DFT results

r2SCAN run on Co1 Ga1 Pd1 Ti1 (F-43m, cubic) finished: spectral reflectance R(λ) at 450 nm = 47 %, spectral reflectance R(λ) at 550 nm = 50 %, spectral reflectance R(λ) at 633 nm = 48 %, spectral reflectance R(λ) at 650 nm = 47 %
vdW-DF3-opt1 run on Br3 In1 K1 Tl1 (Imm2, orthorhombic) finished: V/N = 34.8 A^3/atom
PBEsol run on MgZnPb2P4O16 (C2/m) finished: calculated Eg^dir = 1.288 eV
r2SCAN with hybrid band edges run on a-Al0.9B0.1O0.33N0.78/GaN interface (remark: a learned potential made the glass; this method failed a lab check: barrier for electrons) finished: CBO (barrier for electrons) = 1.57 eV
PBEsol run on Y3GaO6 (Cmc21), at 10 GPa finished: threshold energy for strong absorption (10 per micrometer) = 4.831 eV, reflectivity at 589 nm = 13.14 %, real part of the complex refractive index at 589 nm = 2.137, imaginary part of the refractive index at 589 nm = 0.000, real part of the complex refractive index at 193 nm = 2.600, imaginary part of the refractive index at 193 nm = 0.644
r2SCAN+rVV10 run on As2 Rb2 Si1 (Ibam, orthorhombic), (1 1 0) surface plane, Rb termination above As, from the bulk band edges (remark: The ionisation energy lies outside the usual range, so it may be wrong) finished: surface EA = 0.37 eV
r2SCAN+DMFT at 600 K with a fixed double counting, paramagnetic run on Fe4 Na1 Sb12 (P4/mmm, tetragonal) finished: DMFT gap in the paramagnetic phase = 0.0 eV, largest single-axis instantaneous local moment from dynamical mean-field theory = 2.47 μB, max. long-lived local moment mz (DMFT, PM phase) = 1.99 μB [expt.: Fe4 Na1 Sb12 (Im-3): band gap = 0 eV (a metal, no gap)]
r2SCAN+U run on Co1 Ge1 O6 Tl2 (R3, rhombohedral) finished: DOS effective mass md* of the conduction band = 0.21 m_e, 300 K effective density of conduction-band states NC = 2.3e+18 cm^-3, gap to the next-higher conduction band in the same spin channel = 2.02 eV, effective mass (holes) = 2.7 m_e, density-of-states mass md* for holes = 3.6 m_e, VB effective density of states at room temperature = 1.7e+20 cm^-3
r2SCAN+U run on SrLaFeO4 (I4mm), (110) surface (remark: may be polar) finished: surface energy σ = 1.91 J m-2
r2SCAN+rVV10 run on C12H12N2O8U (P-1, triclinic) finished: V/N = 9.7 A^3/atom [expt.: volume = 10.54 Å³/atom (296 K, diffraction)]
r2SCAN+rVV10 run on Ba4As2O(001) (I4/mmm)/BaMg2P2(0001) (P-3m1) finished: work of separation = 0.947 J m-2, shortest interfacial contact distance = 2.64 Å, potential step due to the interface dipole = -0.632 eV
r2SCAN+SOC run on Ba1 Be2 O8 P2 (P-3m1, trigonal) finished: valence-band spin-splitting energy = 0.00 meV, linear spin-splitting coefficient for holes = 0.00 eV Å, spin-splitting energy ΔE (CB) = 0.00 meV, conduction-band spin-splitting coefficient α = 0.00 eV Å
r2SCAN+rVV10 run on Mn2IrS6 (P-1) finished: magnitude of the Mn spin magnetic moment with spin-orbit coupling = 2.91 μB
r2SCAN run on F6 Sn1 Ti1 (Fm-3m, cubic) finished: E_above_hull = 49 meV atom⁻¹, cohesive energy = 4.81 eV/atom, mass density = 3.01 g cm⁻³, ΔHf (incl. SOC) = -3.155 eV/atom
r2SCAN run on Cl5 Dy3 S2 (Pnma, orthorhombic) (remark: 4f levels left out) finished: calculated band gap = 3.67 eV
DD-RSH-CAM run on Cd5 S5 Se1 Zn1 (P3m1, trigonal) finished: calculated band gap = 2.75 eV
fully quasi-harmonic phonons in HSE06 (with r2SCAN's k-mesh correction) run on N4 P2 Zn1 (R-3, rhombohedral) finished: average linear thermal expansion coefficient at room temperature (HSE06, full QHA) = 2.3 10⁻⁶/K
r2SCAN run on Si3 Tc1 (C2/c, monoclinic) finished: magnetic moment per atom = 0.00 Bohr magnetons per atom
r2SCAN+U shifted to the HSE06 gap run on K3Ca2WO6 (C2/m) finished: calculated energy difference ΔE (absorption onset minus band gap) = 0.18 eV, lowest photon energy with direct absorption coefficient α_dir ≥ 10 μm⁻¹ = 4.48 eV, coefficient of direct absorption for 589 nm light = 0.82 per μm, limiting efficiency of a 0.5-micrometre-thick solar cell based on the direct absorption spectrum = 11.8 %
r2SCAN+rVV10 run on In(101) coating on Ta-ended TaN(10−11) (tungsten carbide structure) finished: work of separation = 2.68 J m-2, interfacial work of adhesion (bounded above by 2γ of the metal) = 1.03 J m-2, Young contact angle θY = 0 °, interface distance d_int = 2.47 Å
PET-OMat-S (machine-learned potential) run on AcTlSe2 (R-3m) (remark: without LO-TO splitting) finished: highest phonon wavenumber at q = 0 (without LO–TO splitting) = 135 cm^-1
LDA run on As1 Be1 Na1 (P63/mmc, hexagonal), +2% biaxial strain in the (10-10) plane finished: elastic strain energy = 5.014 meV atom⁻¹, mean in-plane stress (negative in compression) = 2.186 GPa
r2SCAN run on solid solution of barium in molybdenum at a temperature of 650 K finished: free energy of grain boundary segregation = -2.363 eV, segregation energy at the most favorable site = -3.085 eV, ΔV per solute atom = 9.332 Å3
r2SCAN run on Mo2 Rh1 V3 (P4/mmm, tetragonal) finished: unscreened free-electron (Drude) plasma energy = 3.92 eV, minimum principal-axis bare plasma energy ħω_p,min = 3.43 eV, energy of the lowest-lying plasmon = 11.18 eV, −ε1/ε2 at 633 nm = 0.31, solar absorptivity of the opaque material = 32 %, visible light transmittance of a 10 nm film = 15 %